Calculated properties

compound & symmetry & system & method & computed electronic band gap [eV] & experimental value \\
\hline
ZrVS$_{2}$Se$_{2}$ & P$\bar{6}$m2 & - & r2SCAN+D3(BJ) & 0.00 & - \\
NaGaGe$_{2}$O$_{6}$ & C2/c & - & HSE06 & 4.80 & - \\
Zn$_{0.114}$Cd$_{0.886}$Se & F$\bar{4}$3m & randomly mixed alloy & HSE06 & 1.59 & - \\
HfSn$_{3}$O$_{8}$ & P2 & - & PBE0@PBE & 4.80 & - \\
Si$_{2}$CGe & Cm & (001) plane strained biaxially by +1.5% & PBEsol+D3(BJ) & 0.00 & - \\
CsRbPtSe2 & Imm2 & - & HSE06 & 2.02 & - \\
C$_{20}$H$_{18}$CoN$_{6}$O$_{10}$ & P$\bar{1}$ & - & HSE06 & 3.50 & - \\
RbNa$_{2}$GaO$_{3}$ & Cmcm & - & HSE06 & 4.31 & - \\
AgHfGe2O7 & C2 & - & r2SCAN & 0.73 & - \\
ScMo2O6 & P21/c & - & HSE06 & 0.61 & - \\
Ti$_{2}$MoCu & Fm$\bar{3}$m & - & MVS & 0.00 & - \\
ScAg$_{3}$As$_{2}$O$_{8}$ & C2/m & [010] axis strained uniaxially by +2% & HSE06 & 2.65 & - \\
Pd$_{6}$In & R$\bar{3}$ & - & HSE06 & 0.00 & - \\
BaMgAu & P4/nmm & - & r2SCAN & 0.00 & - \\
BaSrPt & P4/nmm & - & BLYP & 0.00 & - \\
lanthanum sesquisulfide & R$\bar{3}$ & lattice fixed to that of Lu$_{2}$S$_{3}$ & RS-DDH & 3.11 & unstrained La2S3 (phase not stated): band gap 2.77 eV \\
TaNb & Cmme & on the lattice of TaW & HSEsol & 0.00 & - \\
Hg2GeF6 & R3m & - & r2SCAN+rVV10 & 2.00 & - \\
NiP2TeO8 & P-1 & - & HSE06 & 4.82 & - \\
NaMgAlH$_{6}$ & P321 & - & r2SCAN & 3.32 & - \\
indium(III) oxide & R$\bar{3}$ & - & HSE03 & 2.56 & In2O3 (bixbyite, Ia-3): band gap 2.9 eV (direct) \\
tetragonal yttrium niobate & I4$_{1}$/a & pressurized to 4 GPa & HSE06 & 5.57 & YNbO4 (C2/c): optical gap 4.4 eV (at an unstated temperature, from Tauc plots of transmittance, on a single crystal) \\
AgZrSi2O7 & C2 & - & r2SCAN & 0.77 & - \\
Hf$_{2}$SnS$_{5}$Se & P3m1 & +3% biaxial strain in (0001), no Poisson relaxation & rev-vdW-DF2 & 0.68 & - \\